Computed values

Within DFT (r2SCAN), MnAs8Te [No. 36] is found to have an atomic volume of 25.6 Å³ per atom.

NiAs-type PtSb was studied in DFT (PBE), where its atomic volume equals 21.4 Å³ per atom. Experimentally, it has a volume of 20.20 Å³/atom (diffraction).

Within DFT (r2SCAN), KAlSiS4 [No. 82] is found to have an atomic volume of 24.9 Å³ per atom.

K2NaBP2 [No. 166] was studied in r2SCAN+rVV10, where its atomic volume equals 25.7 Å³ per atom. Experiment gives K2NaBP2 (C2/m) a volume of 27.16 Å³/atom (diffraction).

MgGeN2 [P3m1] (-0.8% biaxial strain in the (0001) plane) was studied in WC, where its atomic volume equals 11.9 Å³ per atom.

Within PET-OMAD-S (machine-learned potential), antifluorite Be2C (-1.6% (001) biaxial strain) is found to have an atomic volume of 6.5 Å³ per atom. Experiment gives unstrained Be2C (Fm-3m) a volume of 6.77 Å³/atom (diffraction).

Within DFT (LDA), B2AsSb [No. 160] (under uniaxial strain of -1.5% in the [0001] direction) is found to have an atomic volume of 15.2 Å³ per atom.

Within PW91, hcp Sc is found to have an atomic volume of 24.4 Å³ per atom. In the lab, it shows a volume of 24.97 Å³/atom (diffraction).

BaMg5In2Te [I4/mmm] was studied in r2SCAN+rVV10, where its atomic volume equals 27.6 Å³ per atom.

Within DFT (r2SCAN), Pt2HfGe [No. 194] is found to have an atomic volume of 17.1 Å³ per atom.

CsAlSe2 [No. 15] was studied in DFT (r2SCAN), where its atomic volume equals 34.8 Å³ per atom.

Within DFT (PBE), W4Tc [No. 87] is found to have an atomic volume of 15.8 Å³ per atom.

Within r2SCAN+rVV10, 2H-SnS2 [P-3m1] is found to have an atomic volume of 23.1 Å³ per atom.

Within hybrid DFT (HSE06), Al4CON2 [No. 82] is found to have an atomic volume of 10.8 Å³ per atom.

Within revPBE, HfSiC2 [P3m1] (+0.8% biaxial strain in the (0001) plane) is found to have an atomic volume of 13.7 Å³ per atom.

β-SiC (under uniaxial strain of +3% in the [111] direction) was studied in DFT (LDA), where its atomic volume equals 10.4 Å³ per atom. As measured, unstrained SiC (F-43m) has a volume of 10.35 Å³/atom (diffraction).